HSE06+SOC predicts that electron transport in Ge<sub>2</sub>OF<sub>5</sub> (space group #12) has a Seebeck coefficient α for a doping density of 1e+18/cm³ at 600 K of -510 μV K⁻¹, a Seebeck coefficient α for a doping density of 1e+19/cm³ at 600 K of -314 μV K⁻¹ and a Seebeck coefficient α for a doping density of 1e+20/cm³ at 600 K of -136 μV K⁻¹.

GGA-PBEsol gives Hg<sub>2</sub>Cd<sub>2</sub>Se<sub>3</sub>Te (space group #6) (+1.5% biaxial strain in the (100) plane) (remark: without LO-TO splitting) an ω<sub>max</sub>(Γ) of 181 cm^-1.

r²SCAN gives ErPt (space group #62) a bulk modulus B of 118 GPa.

r²SCAN+U predicts that NaUI<sub>6</sub> (space group #5) has a bulk modulus B of 7 GPa.

r²SCAN predicts that a complex of a N-for-O substitution and an In-for-Hf substitution (N<sub>O</sub>–In<sub>Hf</sub>) in monoclinic HfO<sub>2</sub> (space group #14) has an energy of the lowest-lying structure found with net charge -2 and pair distance 4.6 Å, referenced to the closest pair of -0.05 eV and an energy of the lowest-lying structure found with net charge -2 and pair distance 4.92 Å, referenced to the closest pair of -0.08 eV.

r²SCAN gives Sr<sub>2</sub>SnTe<sub>3</sub>Se (space group #40) a cell volume per atom of 36.2 Å^3/atom.

vdW-DF-cx predicts that NbNi<sub>2</sub> (space group #71) (+3.6% biaxial strain in the (001) plane, other dimensions held) (remark: doubtful: the differences between the cells may be largely numerical noise or rounding) has a softest optical mode frequency at q = 0 (negative if unstable) of 146.8 cm^-1.

r²SCAN predicts that BaSr<sub>2</sub>Au<sub>2</sub> (space group #127) has a plasma frequency of 2.08 eV, a root mean square (RMS) electron velocity on the Fermi surface of 3.14 ×10⁵ m/s, a bulk resistivity × electron mean free path of 39.2 ×10⁻¹⁶ Ω m², a smallest principal plasma frequency of 2.05 eV, a maximum plasma frequency of 2.09 eV and a ρ × λ (best axis) of 39.0 ×10⁻¹⁶ Ω m².

r²SCAN+rVV10 gives Sr<sub>3</sub>Au<sub>4</sub>Sb<sub>2</sub> (space group #12) a DOS(E<sub>F</sub>) of 0.23 per eV per atom.

r²SCAN predicts that a Se interstitial defect (Se<sub>i</sub>) in V<sub>4</sub>GaC<sub>3</sub> (space group #194) has a single-atom selenium binding energy in the host of -4.28 eV, a relaxation volume of one Se interstitial of 20.7 Å3 and a total magnetic moment of the cell with one extra Se atom relative to the pristine cell of 0.00 Bohr magnetons.

r²SCAN+rVV10 gives the (11-20) surface plane of CoRhF<sub>6</sub> (space group #148) (7.4 Å film) (remark: doubtful: the reference from which the result counts may be unsound) a γ<sub>surf</sub> of 1.00 J m⁻².

As measured, CaMoO4 (I41/a) has a volume of 12.99 Å³/atom (298 K, diffraction). GGA-PBEsol predicts that scheelite-type CaMoO4 (space group I41/a) has a cell volume per atom of 12.8 Å^3/atom.